DFT results

Ta2SiGe3 [C2]; MACE-MPA-0 (machine-learned potential) (remark: without LO-TO splitting); highest Γ-point phonon frequency 306 cm⁻¹
F₂Sr [#62]; GGA-PBEsol (remark: without LO-TO splitting); highest Γ-point phonon frequency 370 cm⁻¹ [lab value: F2Sr (fluorite, Fm-3m): highest zone-centre phonon = 383 cm⁻¹ (300 K)]
BN [#42], +4.5% shear strain between [001] and [100]; r2SCAN+rVV10 (remark: without LO-TO splitting); highest Γ-point phonon frequency 1401 cm⁻¹ [lab value: unstrained BN (hexagonal, AA' stacking, P63/mmc): highest zone-centre phonon = 1366 cm⁻¹ (Raman spectroscopy)]
NaO₂Y [#15]; r²SCAN (remark: without LO-TO splitting); highest Γ-point phonon frequency 555 cm⁻¹